| crystal | symmetry | functional | calculated lowest direct bandgap [eV] | ρ [g/cm³] | energy relative to competing phases [meV per atom] | experimental value |
|---|---|---|---|---|---|---|
| Bi2MgO6 | P-31m | hybrid DFT (HSE06) | 2.16 | 7.75 | 156 | Bi2MgO6 (trirutile, P42/mnm): band gap 1.66 eV (powder, UV-Vis diffuse reflectance) |